DFT results

At the r²SCAN + spin-orbit coupling level, Br4 Mn1 Rb2 [I4/mmm] shows a magnetocrystalline anisotropy energy per unit volume of 0.0007 MJ/m³ and a magnetic anisotropy energy (MAE) of 0.0010 meV per magnetic atom.
According to r²SCAN + spin-orbit coupling, Co1 Cu1 Rh1 Ti1 [Pmmm] has a magnetocrystalline anisotropy energy per unit volume of 0.11 MJ/m³, a magnetic anisotropy energy (MAE) of 0.036 meV per magnetic atom and a spin part of the magnetisation of 0.19 T.
At the r²SCAN + spin-orbit coupling level, Cr1 Ni1 Rh6 [P4/mmm] shows a magnetocrystalline anisotropy energy per unit volume of -0.34 MJ/m³ and a magnetic anisotropy energy (MAE) of -0.11 meV per magnetic atom.
According to r²SCAN + spin-orbit coupling, Mn1 S6 Ti3 [R-3] has a magnetocrystalline anisotropy energy per unit volume of -0.18 MJ/m³, a magnetic anisotropy energy (MAE) of -0.21 meV per magnetic atom and a spin part of the magnetisation of 0.20 T.
At the r²SCAN + spin-orbit coupling level, Nb1 Sn2 V5 [P-4m2] shows a magnetocrystalline anisotropy energy per unit volume of 0.11 MJ/m³ and a magnetic anisotropy energy (MAE) of 0.018 meV per magnetic atom.
According to r²SCAN + spin-orbit coupling, epsilon-Fe$_2$N has a magnetocrystalline anisotropy energy per unit volume of 1.05 MJ/m³, a magnetic anisotropy energy (MAE) of 0.099 meV per magnetic atom, a μ₀H_K of 3.6 T, a hardness parameter κ of 1.57, an upper bound on (BH)_max of 106 kJ/m³ and a spin part of the magnetisation of 0.73 T. In the lab, Fe2N (ζ, Pbcn) shows a saturation moment per atom of 0.033 μB (0 K).
According to r²SCAN + spin-orbit coupling, Mn1 Sc2 Si2 [C2/m] has a magnetocrystalline anisotropy energy per unit volume of 0.13 MJ/m³ and a magnetic anisotropy energy (MAE) of 0.070 meV per magnetic atom.
According to r²SCAN + spin-orbit coupling, Fe1 Mn4 V5 [P4/mmm] has a magnetocrystalline anisotropy energy per unit volume of 0.15 MJ/m³, a magnetic anisotropy energy (MAE) of 0.012 meV per magnetic atom and a spin part of the magnetisation of 0.14 T.
At the r²SCAN + spin-orbit coupling level, ramsdellite MnO$_2$ shows a magnetocrystalline anisotropy energy per unit volume of 0.35 MJ/m³ and a magnetic anisotropy energy (MAE) of 0.066 meV per magnetic atom.
At the r²SCAN + spin-orbit coupling level, Cr3 Rh4 [C2/m] shows a magnetocrystalline anisotropy energy per unit volume of 1.81 MJ/m³, a magnetic anisotropy energy (MAE) of 0.36 meV per magnetic atom, a μ₀H_K of 18 T, a hardness parameter κ of 6.03, an upper bound on (BH)_max of 12 kJ/m³ and a spin part of the magnetisation of 0.25 T.
At the r²SCAN + spin-orbit coupling level, Fe3 Ni7 [C2/m] shows a magnetocrystalline anisotropy energy per unit volume of 0.15 MJ/m³, a magnetic anisotropy energy (MAE) of 0.010 meV per magnetic atom, a μ₀H_K of 0.25 T, a hardness parameter κ of 0.29, an upper bound on (BH)_max of 253 kJ/m³ and a spin part of the magnetisation of 1.52 T. As measured, Fe0.3Ni0.7 (alloy, Fm-3m) has a saturation moment per atom of 1.26 μB (magnetisation). As measured, Fe0.3Ni0.7 (alloy, fcc, Fm-3m) has a magnetic anisotropy constant of 0.00068 MJ/m³ (287 K, K1; nominal composition).
According to r²SCAN + spin-orbit coupling, Co8 Ni3 [C2/m] has a magnetocrystalline anisotropy energy per unit volume of 0.40 MJ/m³, a hardness parameter κ of 0.43, an upper bound on (BH)_max of 510 kJ/m³ and a spin part of the magnetisation of 1.66 T.
According to r²SCAN + spin-orbit coupling, Cu1 Hf1 Mn1 S4 [Imma] has a magnetocrystalline anisotropy energy per unit volume of 0.30 MJ/m³ and a magnetic anisotropy energy (MAE) of 0.25 meV per magnetic atom.
At the r²SCAN + spin-orbit coupling level, Fe1 Ir3 Si4 Zr2 [P-4m2] shows a magnetocrystalline anisotropy energy per unit volume of -5.29 MJ/m³ and a magnetic anisotropy energy (MAE) of -5.1 meV per magnetic atom.
According to r²SCAN + spin-orbit coupling, Fe2 In1 Pd8 [C2/m] has a magnetocrystalline anisotropy energy per unit volume of 0.69 MJ/m³, a magnetic anisotropy energy (MAE) of 0.35 meV per magnetic atom, a μ₀H_K of 2.9 T, a hardness parameter κ of 1.59, an upper bound on (BH)_max of 68 kJ/m³ and a spin part of the magnetisation of 0.59 T.
According to r²SCAN + spin-orbit coupling, Cr2Pd9Pt [P4/mmm] has a magnetocrystalline anisotropy energy per unit volume of -0.62 MJ/m³ and a magnetic anisotropy energy (MAE) of -0.34 meV per magnetic atom.
According to r²SCAN + spin-orbit coupling, Br8 K3 Mn1 Tl3 [R-3m] has a magnetocrystalline anisotropy energy per unit volume of 0.0025 MJ/m³, a magnetic anisotropy energy (MAE) of 0.0087 meV per magnetic atom and a spin part of the magnetisation of 0.11 T.
According to r²SCAN + spin-orbit coupling, Au2 Mn1 Pd1 [I-4m2] has a magnetocrystalline anisotropy energy per unit volume of -1.33 MJ/m³, a magnetic anisotropy energy (MAE) of -0.53 meV per magnetic atom and a spin part of the magnetisation of 0.81 T.
At the r²SCAN + spin-orbit coupling level, Co1 Pd3 [Imm2] shows a magnetocrystalline anisotropy energy per unit volume of 0.54 MJ/m³, a magnetic anisotropy energy (MAE) of 0.19 meV per magnetic atom, a hardness parameter κ of 1.31, an upper bound on (BH)_max of 79 kJ/m³ and a spin part of the magnetisation of 0.63 T. In the lab, Co0.25Pd0.75 (alloy, Fm-3m) shows a magnetic anisotropy constant of 0.07 MJ/m³ (perpendicular film anisotropy Ku = MsHk/2, 50 nm sputtered film on MgO seed, nominal composition, approximate). In the lab, Co1 Pd3 (phase not stated) shows a saturation moment per atom of 0.85 μB (extrapolated to 0 K and infinite field, magnetic induction).
At the r²SCAN + spin-orbit coupling level, Mn2 O9 P2 Ra1 [C2] shows a magnetocrystalline anisotropy energy per unit volume of 0.36 MJ/m³, a magnetic anisotropy energy (MAE) of 0.22 meV per magnetic atom, a hardness parameter κ of 1.38, an upper bound on (BH)_max of 47 kJ/m³ and a spin part of the magnetisation of 0.49 T.
According to r²SCAN + spin-orbit coupling, Cd2 Cl9 Mn1 Tl3 [P-3m1] has a magnetocrystalline anisotropy energy per unit volume of 0.0032 MJ/m³ and a magnetic anisotropy energy (MAE) of 0.0079 meV per magnetic atom.
At the r²SCAN + spin-orbit coupling level, TiV5Fe6 [Cmmm] shows a magnetocrystalline anisotropy energy per unit volume of 0.037 MJ/m³, a magnetic anisotropy energy (MAE) of 0.0032 meV per magnetic atom, a μ₀H_K of 0.28 T, a hardness parameter κ of 0.65, an upper bound on (BH)_max of 22 kJ/m³ and a spin part of the magnetisation of 0.33 T.
According to r²SCAN + spin-orbit coupling, Ga2 Mn1 Ti1 [P4/mmm] has a magnetocrystalline anisotropy energy per unit volume of 0.45 MJ/m³, a magnetic anisotropy energy (MAE) of 0.17 meV per magnetic atom, a μ₀H_K of 1.9 T, a hardness parameter κ of 1.26, an upper bound on (BH)_max of 70 kJ/m³ and a spin part of the magnetisation of 0.59 T.
According to r²SCAN + spin-orbit coupling, Ti4CrC5 [R-3m] has a magnetocrystalline anisotropy energy per unit volume of 0.19 MJ/m³ and a magnetic anisotropy energy (MAE) of 0.12 meV per magnetic atom.